Simulation summary

[r²SCAN+SOC] NaCl-type erbium antimonide, conduction electrons (remark: The undoped crystal's own electrons and holes change the coefficient by 10 μV/K or more up to 10²⁰ per cm³ at 300 K, up to 10²¹ at 600 K and up to 10²¹ at 900 K, and the second set's often at heavier doping and lower temperature too. Those values hang on the overlap, and on giving electrons and holes the same relaxation time. r2SCAN can close a real gap. In the DFT code and without spin-orbit coupling, HSE06 gives these bands no gap): Seebeck coefficient at 600 K (doping 1e+18 per cm³) = -13 μV/K, Seebeck coefficient at 600 K (doping 1e+19 per cm³) = -13 μV/K, Seebeck coefficient at 600 K (doping 1e+20 per cm³) = -14 μV/K, Seebeck coefficient at 600 K (doping 1e+21 per cm³) = -19 μV/K
[r²SCAN+rVV10] monoclinic arsenic triselenide (space group No. 12): volume = 24.2 Å³/atom [experiment: volume 23.13 Å³/atom (diffraction)]
[r²SCAN+rVV10] a-GeTeSe (atomic ratio Ge:Te:Se = 50:33:17) (remark: a learned potential made the glass; its conductivities tend to be high): Cahill-Pohl minimum thermal conductivity at 300 K = 0.33 W/(m K), Cahill-Pohl minimum thermal conductivity at high temperature = 0.34 W/(m K), longitudinal speed of sound = 2.72 km/s, transverse speed of sound = 1.51 km/s
[r²SCAN+U shifted to the HSE06 gap] K2Ni3F8 (space group C2/m): refractive index at long wavelengths = 1.45, electronic permittivity = 2.10, refractive index at 589 nm = 1.46, birefringence at long wavelengths = 0.014, birefringence at 589 nm = 0.015, Abbe number = 77